DFT results

Formula & Symmetry & System & Functional & Result & measured \\
\hline
LuUO4 & P4/mbm & - & DFT (r2SCAN) & formation energy -3.76 eV/atom & - \\
Th2SbP & R-3m & - & DFT (r2SCAN) & density 8.93 g/cm³; energy above competing phases -10 meV/atom; cohesive energy 5.88 eV/atom; states at Fermi level 0.36 per eV per atom & - \\
LiZnPS4 & I-4 & - & DFT-PBEsol & lowest optical phonon at the zone centre (negative if imaginary) 79.17 cm⁻¹; mean lattice thermal conductivity at 300 K 3.854 W/(m K); lattice thermal conductivity across the c axis at 300 K 3.550 W/(m K); lattice thermal conductivity along the c axis at 300 K 4.464 W/(m K); mean lattice thermal conductivity at 300 K with a single isotope of each element 3.885 W/(m K) & - \\
Li2ZnSiS4 & Pc & gap: HSE06, wavelength: 1030, thickness: 500 & r²SCAN+rVV10 & calculated Kane energy of the transition across the least direct gap 0.00 eV & - \\
Gd5Au10Cd3In2 & I4/mmm & - & DFT (r2SCAN) & largest atomic moment 7.11 μB; magnetisation 1.00 T; size of the spin polarisation at Fermi level 0.0 %; lead of parallel spins over the best other order 7 meV per magnetic atom & - \\
BaHgO2 & R-3m & - & HSEsol & formation energy -1.69 eV/atom & - \\
BP & P-6m2 & - & DFT (r2SCAN) & density 2.00 g/cm³; cohesive energy 4.88 eV/atom & BP (cubic, F-43m): density = 2.97 g/cm³; BP (zincblende, F-43m): cohesive energy = 5.2 eV per atom \\
Si2N2O & Cmc21 & - & DFT-PBEsol & lowest optical phonon at the zone centre (negative if imaginary) 175.5 cm⁻¹; mean lattice thermal conductivity at 300 K 77.22 W/(m K); mean lattice thermal conductivity at 300 K with a single isotope of each element 78.40 W/(m K) & - \\
CaAl & Cmcm & - & DFT (r2SCAN) & formation energy -0.26 eV/atom & - \\
CsBF4 & F-43m & - & r²SCAN0 & calculated least direct gap 10.82 eV; density 3.27 g/cm³; energy above competing phases 17 meV/atom & CsBF4 (barite type, Pnma): density = 3.305 g/cm³ \\
AgInGeSe4 & I-4 & - & HSE06+D3 & magnetic moment 0.00 μB/atom & - \\
As2SO6 & P21212 & - & hybrid DFT (HSE06) & calculated least direct gap 6.02 eV & - \\
CuF3 & R-3c & - & DFT (r2SCAN) & largest atomic moment 1.13 μB; magnetisation 0.00 T; lead of parallel spins over the best other order -156.4 meV per magnetic atom & - \\
CaCrSe4 & I41/amd & - & DFT-PBEsol & lowest optical phonon at the zone centre (negative if imaginary) -36.29 cm⁻¹ & - \\
In3O4I & P4/mmm & - & DFT-PBEsol & volume 16.5 Å³/atom & - \\
K2TiNiH6 & P-3m1 & no spin & r²SCAN+rVV10 & density 2.30 g/cm³; cohesive energy 2.71 eV/atom; states at Fermi level 0.48 per eV per atom & - \\
CdSb & Pbca & - & r²SCAN+rVV10 & formation energy -0.08 eV/atom & formation enthalpy = -14.4 kJ/mol (298 K) \\
TaV3O6 & R3 & - & r²SCAN+U & calculated band gap 0.54 eV & - \\
TaSnTe4 & P2/m & free-standing 2D crystal, 2 layers & rVV10 & cleavage energy 0.43 J/m2 & - \\
AlAs & - & +4.5% uniaxial strain along [001], other dimensions held & LAK & lowest optical phonon at the zone centre (negative if imaginary) 344.2 cm⁻¹ & - \\
Li2NiSi & R-3m & - & DFT (r2SCAN) & energy above competing phases -1 meV/atom; states at Fermi level 0.37 per eV per atom & - \\
YCuSi & P63/mmc & - & DFT (r2SCAN) & lowest plasma frequency of any direction 2.11 eV; highest plasma frequency of any direction 3.16 eV; root-mean-square Fermi velocity 3.62 10⁵ m/s; resistivity times mean free path 27.1 10⁻¹⁶ Ω m²; resistivity times mean free path, along the best axis 24.6 10⁻¹⁶ Ω m²; resistivity times mean free path, along the worst axis 34.0 10⁻¹⁶ Ω m² & - \\
GaNbO4 & C2/m & - & DFT-PBE & density 4.89 g/cm³; energy above competing phases -8 meV/atom; cohesive energy 6.01 eV/atom & - \\
LuMgRhPt & F-43m & - & DFT-PBEsol & magnetic moment 0.00 μB/atom & - \\
SnTe & Pm-3m & - & r²SCAN+rVV10 & volume 28.6 Å³/atom & SnTe (Fm-3m): volume = 31.55 Å³/atom (diffraction) \\
ZrNi4B & R3m & - & DFT (r2SCAN) & density 8.18 g/cm³; energy above competing phases 37 meV/atom; cohesive energy 5.52 eV/atom; states at Fermi level 0.57 per eV per atom & - \\
Li3BrF6 & Cm & - & hybrid DFT (HSE06) & volume 11.8 Å³/atom & - \\
CaN2 & I4/mmm & - & DFT-PBEsol & logarithmic mean energy of the phonons that couple 26.3 meV; London penetration depth without defects 42 nm; coherence length without defects 671 nm; spread of the superconducting gap over the Fermi surface 65 %; product of λ and the phonons' mean square energy 683 meV² & - \\
NbOCl2 & C2 & - & hybrid DFT (HSE06) & calculated band gap 1.87 eV & - \\
BAsO4 & I-4 & on the lattice of BPO4 & PBE+D3(BJ) & electron effective mass 0.66 m_e & - \\
c-BAs & - & - & PBE+D3(BJ) & formation energy -0.01 eV/atom & - \\
Zn7O6Cl2 & P-4m2 & - & r²SCAN+rVV10 & magnetic moment 0.00 μB/atom & - \\